When Ba5Sc6O14 (space group Cmc21) (site: Ba2) is calculated with an estimate of Ce³⁺'s light (PBEsol ΔSCF and a learned potential's force constants, scaled to measurement), the estimated Ce³⁺ 5d–4f photoluminescence (PL) energy is 2.76 eV.